First-principles data

Li5TaO5 (space group C2/m)
functional: HSE06
theoretical Eg: 5.40 eV

HfSiC2 (space group R3m, #160), +2.4% equibiaxial strain in (0001)
functional: GW (G0W0@PBE)
theoretical Eg: 1.81 eV

PtSnO2 (space group R-3m)
functional: TPSS
theoretical Eg: 0.00 eV

calcite CaCO3 (space group R-3c, #167), under +1.5% shear between [1-100] and [0001]
functional: WC
theoretical Eg: 4.95 eV

GaAlBAs3 (space group P3m1, #156), +1% equibiaxial strain in (11-20)
functional: HSE03
theoretical Eg: 0.69 eV

titanium aluminum boride (Ti2AlB) (space group P63/mmc, #194), constrained to the Ti2AlC lattice
functional: PBE
theoretical Eg: 0.00 eV

wurtzite InP (space group P63mc, #186)
functional: HSE06
theoretical Eg: 1.48 eV
measured: InP (P63mc): band gap = 1.42 eV (nanostructure, 300 K, photoluminescence)

ordered ZnSe0.5S0.5 (space group P-4m2, #115)
functional: PBEsol
theoretical Eg: 1.55 eV

calcium magnesium bismuth antimonide (CaMgBiSb) (space group P4/nmm, #129)
functional: r2SCAN+rVV10
theoretical Eg: 0.00 eV

NaAg3S2 (space group Fd-3m)
functional: DD-RSH-CAM with spin-orbit coupling
theoretical Eg: 2.32 eV

cubic BaSnO3 (space group Pm-3m), +1% uniaxial strain along [001]
functional: GLLB-SC
theoretical Eg: 2.81 eV
measured: unstrained BaSnO3 (Pm-3m): band gap = 3.15 eV (powder, diffuse reflectance)

manganese chloride (MnCl2) (space group P-1, #2)
functional: r2SCAN+U+rVV10
theoretical Eg: 3.82 eV

ordered InP0.4As0.6 (space group C2, #5)
functional: LDA
theoretical Eg: 0.00 eV
measured: InP0.4As0.6 (alloy, F-43m): band gap = 0.79 eV (film, 77 K, photoluminescence)

rubidium zinc arsenide (RbZn4As3) (space group P4/mmm, #123), +1.6% uniaxial strain parallel to [110]
functional: LDA
theoretical Eg: 0.00 eV
measured: unstrained RbZn4As3 (P4/mmm): band gap = 0.58 eV (polycrystal, Arrhenius fit of intrinsic resistivity above 595 K)

InBN2 (space group P-4m2), +0.5% biaxial strain in the (001) plane
functional: GW (G0W0@PBEsol)
theoretical Eg: 1.65 eV

TiFeOsSi (space group F-43m)
functional: r²SCAN
theoretical Eg: 0.59 eV

zinc-blende InAs (space group F-43m, #216)
functional: HSE06
theoretical Eg: 0.48 eV
measured: band gap = 0.36 eV (cubic, 300 K)

L12 ScAl3 (space group Pm-3m), at 12 GPa
functional: r²SCAN
theoretical Eg: 0.00 eV

K2NiP2 (space group Cmcm)
functional: HSE06
theoretical Eg: 1.81 eV

Ba3Bi2O6 (space group I4/mmm)
functional: GW (G0W0@HSE06)
theoretical Eg: 1.67 eV

intermetallic Pt2CuAl (space group Fm-3m, #225)
functional: r²SCAN
theoretical Eg: 0.00 eV

rock-salt CaO
functional: HSE06+D3(BJ)
theoretical Eg: 5.32 eV
measured: band gap = 6.9 eV (direct, from optical data)

strontium hydride (SrH2) (space group Fm-3m, #225)
functional: HSEsol
theoretical Eg: 1.49 eV

rubidium lead selenide (Rb2Pb2Se3) (space group C2/c, #15)
functional: r2SCAN+rVV10
theoretical Eg: 1.63 eV